Computed values

C9H14CdKN3O10 in P-1 by r2SCAN+rVV10 => number of electrons in occupied 3p states per K atom 6.0, band center ε_3p − E_VBM of occupied K states -10.60 eV, number of electrons in occupied 4d states per Cd atom 10, band center ε_4d − E_VBM of occupied Cd states -5.94 eV, number of electrons in occupied 2p states per C atom 2.3, band center ε_2p − E_VBM of occupied C states -5.19 eV
NaHgCl3 in Pnma by r2SCAN+rVV10 => principal component of the electric field gradient at the sodium site -0.36 ×10²¹ V/m², Na-site field-gradient asymmetry parameter 0.90, Na NQCC (absolute value) 0.895 MHz, max. NQR freq. (Na) 0.504 MHz
MnPd5 in Amm2, +1.5% uniaxial strain along [100] by HSE06 => net spin moment 0.08 Bohr magnetons per atom
Ba2TiSnS6 in R-3 by LDA => mh* (harmonic average over directions) 0.437 mₑ, VRH shear modulus G 23.33 GPa, VRH Young's modulus 63.50 GPa, highest phonon frequency at q = 0 for the cell used in the calculation 379.1 cm^-1, ν_VRH 0.361, polycrystalline longitudinal sound velocity 4.823 km s⁻¹
RbGa7 in R-3m by r2SCAN => real part ε1 of the complex permittivity for 633 nm light 8.5, imaginary part of the relative permittivity at 633 nm 36
Lu2Ti2O7 in C2/m, (001)-oriented surface, top layer half a plane of O, then Ti by r2SCAN => surface energy per unit area 1.48 J/m²
VMn11Ga2Al2 in R-3m by r2SCAN => B0 94 GPa
BaCdPF in P4/nmm by r2SCAN => principal component of the electric field gradient at the phosphorus site 0.33 ×10²¹ V/m², P-site field-gradient asymmetry parameter 0.00, principal component of the electric field gradient at the fluorine site 0.35 ×10²¹ V/m², F-site field-gradient asymmetry parameter 0.00
cubic SrCl2 (110) on an α-CaF2 (110) substrate, coincidence cell 2 by r2SCAN+rVV10 with HSE06 band edges => valence band offset Ev(SrCl2) − Ev(CaF2) 2.74 eV, conduction band offset Ec(SrCl2) − Ec(CaF2) -0.101 eV
Sc5PdIn4 in P4/mmm by r2SCAN => Sc 3d PDOS at EF (states/eV/Sc atom) 0.83, Pd 4d PDOS at EF (states/eV/Pd atom) 0.18, In 5s PDOS at EF (states/eV/In atom) 0.025, In 5p PDOS at EF (states/eV/In atom) 0.23
Rh6B3As in P21/m by r2SCAN => Rh–B nearest-neighbor distance 2.08 Å, Rh–As nearest-neighbor distance 2.43 Å
ordered Ga0.25Al0.75As0.75Sb0.25 in P3m1, (11-20)-oriented surface, 4.1 Å thick layer by HSE06 => surface energy per unit area 0.52 J/m²
Ir7In in Fm-3m by SOGGA => volume per atom 14.5 Å3/atom
HfTi3Nb in P-1 by r2SCAN => N(EF) with SOC 1.16 per eV per atom, E_coh with spin-orbit coupling 5.20 eV atom⁻¹
K6CuSi2O8 in P-1 by r2SCAN+U => distance to the convex hull 0.0 meV per atom, ρ_calc 2.78 g cm⁻³
Sc2CuIn in Fm-3m by r2SCAN => shear elastic modulus 40 GPa, Young's modulus 104 GPa
SmIr4B4 in P42/n by r2SCAN => principal component of the electric field gradient at the boron site 1.36 ×10²¹ V/m², B-site field-gradient asymmetry parameter 0.67, B NQCC (absolute value) 1.34 MHz, max. NQR freq. (B) 0.717 MHz
tetragonal scheelite BiVO4, native vanadium interstitial by r2SCAN with HSE06 band edges (remark: further charges may be stable) => (+/0) CTL above the VBM 2.63 eV, (0/-) CTL above the VBM 2.67 eV, (0/-) CTL below the CBM 0.62 eV
C26H28N6 in P-1 by r2SCAN+rVV10 => Bader partial charge averaged over C sites 0.23 e, Bader partial charge averaged over H sites 0.05 e, Bader partial charge averaged over N sites -1.22 e
K8SnSb4 in Fd-3m by r2SCAN+rVV10 => effective mass of electrons 0.22 mₑ
Ba5Nb4O15 in P-3m1, geometry optimized with r2SCAN by G0W0@r2SCAN, plus r2SCAN's shift by spin-orbit coupling => computed direct band gap 4.49 eV; vs experiment: smallest direct gap = 3.9 eV (powder, diffuse reflectance)
CdBr in P63/mmc by HSE06+D3 => volume per atom 29.8 Å3/atom
Ti5AgAl4 in P4/mmm by PBEsol => VRH shear modulus G 67.48 GPa, VRH Young's modulus 170.9 GPa, elastic constant C11 196.7 GPa, elastic constant C12 76.50 GPa, elastic constant C13 93.93 GPa, elastic constant C33 176.7 GPa
CaErInCl6 in P-31c by r2SCAN+rVV10 shifted to the HSE06 gap (remark: 4f levels left out) => absorption threshold for vertical transitions at α = 1 μm⁻¹ 4.74 eV, computed absorption onset relative to the band gap 0.20 eV, absorption threshold for vertical transitions at α = 10 μm⁻¹ 4.84 eV, α at 589 nm (direct transitions only) 0.00 per μm, ideal solar cell efficiency for a 0.5 μm thick absorber with direct absorption only 0.0 %